DFT results

According to r²SCAN shifted to the HSE06 gap, tetragonal BeSe in P4$_{2}$/mnm has a refractive index extrapolated to infinite wavelength of 2.31, an ε$_{∞}$ of 5.34, an index of refraction at 589 nm of 2.39, a double refraction at long wavelengths of 0.028, a birefringence (λ = 589 nm) of 0.035 and an Abbe number (ν$_{d}$) of 24. Experiment gives BeSe (F-43m) an electronic permittivity of 6.1.